{"formula": "tin selenide (SnSe3)", "sg": "P2_1/m", "case": "119Sn Mössbauer parameters", "xc": "r²SCAN+rVV10", "δ(Sn) relative to CaSnO3 or SnO2 [mm/s]": 3.17, "ΔEQ(Sn) [mm/s]": 0.27, "principal EFG component Vzz at the Sn site [×10²¹ V/m²]": -2.89, "EFG asymmetry parameter η at the Sn site": 0.89}
{"formula": "As2O5", "sg": "P41212", "xc": "DFT (r2SCAN)", "remark": "without LO-TO splitting", "top zone-centre optical mode [cm-1]": 969}
{"formula": "Ag1 F8 Li2 Si1", "sg": "Cmmm", "xc": "DFT (r2SCAN)", "me* [m0]": 16.00}
{"formula": "palladium aluminum protactinium oxide (PdAlPaO6)", "sg": "P312", "xc": "hybrid DFT (HSE06)", "theoretical lowest direct bandgap [eV]": 3.36, "theoretical band gap in the presence of spin-orbit coupling [eV]": 3.35, "theoretical smallest direct gap including spin–orbit coupling (SOC) [eV]": 3.35}
{"formula": "Cu1 Mn2 O12 P3", "sg": "P-1", "xc": "r²SCAN+U", "ω_max [cm-1]": 1242, "maximum ωLO(Γ) [cm-1]": 1242, "mean vibrational frequency [cm-1]": 490, "Debye temperature θD from the average phonon frequency [K]": 940, "max. phononic bandgap width [cm-1]": 143, "zero-point vibrational energy [meV/atom]": 91.1}
{"formula": "Ti3Sn7O20", "sg": "Cmmm", "case": "at 300 K", "xc": "DFT (r2SCAN)", "force from third-order IFCs as % of that from second-order IFCs at classical thermal displacements": 14, "percent 4-phonon contribution to τ⁻¹ of heat-carrying phonons": 4, "percentage of lattice thermal conductivity from wave-like tunnelling": 5}
{"formula": "Hf1 Se1 Te1", "sg": "P3m1", "xc": "r²SCAN+rVV10", "EF-referenced center of mass of the occupied Se 4p partial DOS [eV]": -3.64}
{"formula": "zirconium tungsten boride (Zr5W9B9)", "sg": "Cmcm", "case": "NM calculation", "xc": "DFT (r2SCAN)", "cell volume per atom [Å³/atom]": 12.7}
{"formula": "Fe-Ir-Al compound FeIr2Al3", "sg": "P4/mmm", "xc": "DFT (r2SCAN)", "shear modulus G [GPa]": 146, "E [GPa]": 362, "Poisson's ratio": 0.24, "theoretical density [g/cc]": 11.3, "hydrostatic bulk modulus [GPa]": 234, "universal elastic anisotropy (AU)": 0.01}
{"formula": "Ti-Cr compound Ti7Cr6", "sg": "C2/m", "xc": "DFT (r2SCAN)", "largest spin magnetic moment in an atom-centered sphere [Bohr magnetons]": 2.27}
{"formula": "sodium niobium oxide (Na4NbO4)", "sg": "I4/mmm", "xc": "DFT (r2SCAN)", "bulk modulus B0 [GPa]": 113}
{"formula": "hcp Fe", "xc": "r²SCAN + spin-orbit coupling", "spin part of the magnetisation [T]": 2.62, "expt.": "Fe (cubic): saturation magnetisation 2.16 T (298 K)"}
{"formula": "Mn5Si3-type Zr5Si3", "sg": "P6_3/mcm", "case": "T = 600 K", "xc": "DFT (r2SCAN)", "remark": "metallic, and in good metals electrons carry most of the heat; by r2SCAN, their part is 19 W/(m K) at 300 K; the lattice part leaves out scattering by electrons, so may be too high", "phononic part of the thermal conductivity for heat flow along the crystallographic a axis [W m-1 K-1]": 5.7, "κ_lat (b axis) [W m-1 K-1]": 5.7, "κ_lat (c axis) [W m-1 K-1]": 8.7}
{"formula": "Br4 C2 S2", "sg": "P2_1/c", "case": "same cell size and shape as C2Cl4S2", "xc": "G0W0+BSE", "lowest direct exciton binding energy [eV]": 0.921, "refractive index at 589 nm including excitonic effects": 2.305}
{"formula": "C1 Si1 V3", "sg": "Cmcm", "xc": "DFT (r2SCAN)", "cell volume per atom [Å³/atom]": 11.4}
{"formula": "TmBi2O4I", "sg": "P4/mmm", "xc": "HSEsol", "cell volume per atom [Å³/atom]": 17.6, "expt.": "volume 18.01 Å³/atom (diffraction)"}
{"formula": "cesium silver technetium oxide (CsAgTc2O8)", "sg": "C2/m", "xc": "DFT (r2SCAN)", "occupation n_2p per O atom": 4.7, "occupied O 2p band center relative to the valence band maximum [eV]": -3.09}
{"formula": "hafnium nickel copper antimonide (Hf4NiCuSb2)", "sg": "Pm", "xc": "DFT (r2SCAN)", "magnetization M [Bohr magnetons per atom]": 0.00}
{"formula": "barium iron tantalum oxide (Ba4FeTaO8)", "sg": "Cmmm", "case": "T = 600 K", "xc": "r²SCAN+U", "phononic part of the thermal conductivity for heat flow along the crystallographic a axis [W m-1 K-1]": 2.6, "κ_lat (b axis) [W m-1 K-1]": 1.9, "κ_lat (c axis) [W m-1 K-1]": 2.5}
{"formula": "rubidium strontium copper chloride (Rb2SrCuCl5)", "sg": "Cmc2_1", "xc": "r²SCAN+rVV10", "hole effective mass along the a axis [m0]": 2.0, "effective hole mass along the crystallographic c axis [m0]": 5.1}
{"formula": "Hf-V-Mn compound HfVMn", "sg": "Imma", "xc": "DFT (r2SCAN)", "elastic constant C11 [GPa]": 250, "elastic constant C12 [GPa]": 46.1, "elastic constant C13 [GPa]": 44.1, "elastic constant C22 [GPa]": 233, "elastic constant C23 [GPa]": 83.4, "elastic constant C33 [GPa]": 198}
{"formula": "gold tin silicide (Au6Sn2Si)", "sg": "P2_1/c", "xc": "DFT (r2SCAN)", "Au 5d projected DOS at the Fermi level (states/eV per Au atom)": 0.11, "Sn 5s projected DOS at the Fermi level (states/eV per Sn atom)": 0.085, "Sn 5p projected DOS at the Fermi level (states/eV per Sn atom)": 0.54, "Si 3p projected DOS at the Fermi level (states/eV per Si atom)": 0.44}
{"formula": "lanthanum nickel oxide (La4NiO8)", "sg": "Cmmm", "xc": "r²SCAN+U + spin-orbit coupling", "remark": "The undoped crystal's own electrons and holes change the coefficient by 10 μV/K or more up to 10¹⁹ per cm³ at 900 K, and the second set's often at heavier doping and lower temperature too. Those values hang on the gap, and on giving electrons and holes the same relaxation time. HSE06 gives these bands a gap of 2.18 eV", "600 K thermoelectric power (TEP) without doping [μV/K]": -31, "900 K thermoelectric power (TEP) without doping [μV/K]": 47}
{"formula": "Hg2 Mg2 Se3 Te1", "sg": "P3m1", "case": "biaxially strained by +2% in the (0001) plane", "xc": "DFT (LDA)", "strain-induced change in total energy [meV/atom]": 5.479, "⟨σ∥⟩ (tension positive) [GPa]": 1.524}
{"formula": "Ti2Rh", "sg": "I4/mmm", "xc": "SG4", "lowest optical phonon frequency at Γ (imaginary shown as negative) [cm-1]": 180.8}
{"formula": "ruthenium tantalum oxide (RuTaO4)", "sg": "C2/m", "xc": "DFT (r2SCAN)", "cell volume per atom [Å³/atom]": 11.2}
{"formula": "barium strontium mercury antimonide (BaSrHgSb2)", "sg": "Cmc2_1", "xc": "r²SCAN+rVV10", "ΔHf [eV per atom]": -1.02}
{"formula": "DyMnSb2", "sg": "P4/nmm", "xc": "DFT-PBEsol", "magnetization M [Bohr magnetons per atom]": 1.14}
{"formula": "lithium iron oxide (LiFeO2)", "sg": "I4_1/amd", "case": "90° spiral spin structure", "xc": "DFT (LDA)", "remark": "doubtful", "energy difference E − E(ferromagnetic start) [meV per Fe atom]": 34.50}
{"formula": "Hg3 Mg3 Se4 Te2", "sg": "P3m1", "xc": "DFT-PBEsol", "lowest optical phonon frequency at Γ (imaginary shown as negative) [cm-1]": 17.21}
{"formula": "CdZn2SeTe2", "sg": "P3m1", "xc": "DFT (r2SCAN)", "ΔHf [eV per atom]": -0.59}
{"formula": "Ag-Au compound Ag7Au2", "sg": "P-31m", "xc": "DFT (r2SCAN)", "C_abs/V of a small sphere in water (400–700 nm) [μm²/μm³]": 50, "C_abs/V of a small sphere in water (700–1350 nm) [μm²/μm³]": 0.59}